compound & space group & system & functional & result & measured \\
\hline
NaCuSe & P4/nmm & - & hybrid DFT (HSE06) & calculated Eg (direct) 1.23 eV & - \\
copper iridium oxide Cu2IrO3 & C2/m, monoclinic & - & r²SCAN, from the optical spectrum & conduction-electron plasma energy 1.29 eV & - \\
YMgIr4 intermetallic & F-43m, cubic & - & PBEsol with the coupling to phonons & Sommerfeld constant γ 29.59 mJ/(mol K²) & - \\
BaAlSiH & P3m1, trigonal & - & DFT (PBEsol) & calculated E_gap 0.62 eV & - \\
strontium zirconium oxide SrZrO3 & Pm-3m, cubic & pressurized to 20 GPa & DFT (r2SCAN) & calculated E_gap 4.10 eV & - \\
SiH3OH···SH(CH3) complex & - & - & B3LYP-D3(BJ) & donor bond length change (complex − monomer) 1.15 pm & - \\
chalcopyrite CdGeAs2 & - & - & DFT (r2SCAN) & density 5.49 g/cm^3 & density 5.6 g/cm³ (chalcopyrite, pycnometric) \\
BiCdO2I & I4mm, tetragonal & - & hybrid DFT (HSE06) & calculated Eg (direct) 2.83 eV & BiCdO2I (alloy, I4/mmm): band gap 2.52 eV (nanostructure, optical absorption edge) \\
rubidium mercury palladium fluoride Rb2HgPdF6 & Fm-3m, cubic & - & DFT (r2SCAN) & maximum atomic magnetic moment μ_max 1.32 μ_B; saturation magnetization 0.00 T; energetic preference for ferromagnetism over the lowest-lying alternative ordering -64 meV per magnetic atom & - \\
sodium scandium selenide NaSc4Se5 & R3m, rhombohedral & - & DFT (PBEsol) & magnetic moment 0.00 Bohr magnetons per atom & - \\
B2NP & P-4m2, tetragonal & +4.5% uniaxial deformation along [001], cell otherwise fixed & DFT (r2SCAN) & mean nearest-neighbor separation 1.763 Å; min. P–1NN distance 1.918 Å; distance from P to its farthest first-shell neighbor 1.918 Å & - \\
hafnium zirconium nitride HfZr4N5 & R-3m, rhombohedral & (0001) in-plane biaxial strain of -2% & PET-OMat-S (machine-learned potential) & strain energy per atom 12.23 meV atom⁻¹; mean in-plane stress σ∥ (positive = tensile) -8.407 GPa & - \\